Simulation summary

| formula | space group | case | theory | remark | result | measured |
|---|---|---|---|---|---|---|
| rhombohedral SnMnF6 | R-3 | - | r2SCAN+U+rVV10 | - | volume 13.6 Å³ per atom | volume 14.93 Å³/atom (diffraction) |
| monoclinic GeSiP2 | Cm | isolated sheet, 1L | r2SCAN+D3(BJ)-ATM | doubtful | cleavage energy 0.34 J/m² | - |
| trigonal CdGeNP | P3m1 | - | PBE | - | lowest optical phonon at the zone centre (negative if imaginary) 80.23 cm⁻¹ | - |
| orthorhombic W2TaTi | Cmm2 | - | PBEsol | - | lowest optical phonon at the zone centre (negative if imaginary) 77.51 cm⁻¹; electron-phonon coupling constant λ 1.062; electrons' mean free path at 300 K 3.563 nm | - |
| tetragonal Al3NiCoPt | P4mm | - | SevenNet-0 (machine-learned potential) | - | lowest optical phonon at the zone centre (negative if imaginary) 47.99 cm⁻¹ | - |
| triclinic LiAsP2O7 | P-1 | - | r²SCAN | - | density 2.73 g/cm³; energy above competing phases 61 meV/atom; cohesive energy 4.91 eV/atom | - |
| orthorhombic PdNb2Ta2 | Fmmm | - | r²SCAN | - | volume 17.3 Å³ per atom | - |
| Rb2CuInBr6 | Fm-3m | - | HSEsol | - | volume 29.8 Å³ per atom | - |
| monoclinic Pt2CuS4 | P2/m | - | r²SCAN | - | share of the lattice thermal conductivity that is tunnelling between modes at 300 K by the Boltzmann equation in r2SCAN 1 %; mean lattice thermal conductivity with one isotope of each element at 300 K by the Boltzmann equation in r2SCAN 10.36 W/(m K); share of the heat-carrying phonons' scattering that is by four-phonon collisions at 300 K by the Boltzmann equation in r2SCAN 11 % | - |
| monoclinic Li2GeS2 | P21/m | - | r²SCAN | - | density 2.51 g/cm³; energy above competing phases 39 meV/atom; cohesive energy 3.64 eV/atom | - |
| rhombohedral terbium orthoferrite | R3c | - | r²SCAN | - | energy of formation -2.78 eV per atom | TbFeO3 (Pnma): formation enthalpy -1384 kJ/mol, or -2.869 eV/atom (compiled experimental thermochemistry) |
| Eu2BeSi3 | P6/mmm | - | r²SCAN | - | bulk modulus 72 GPa | - |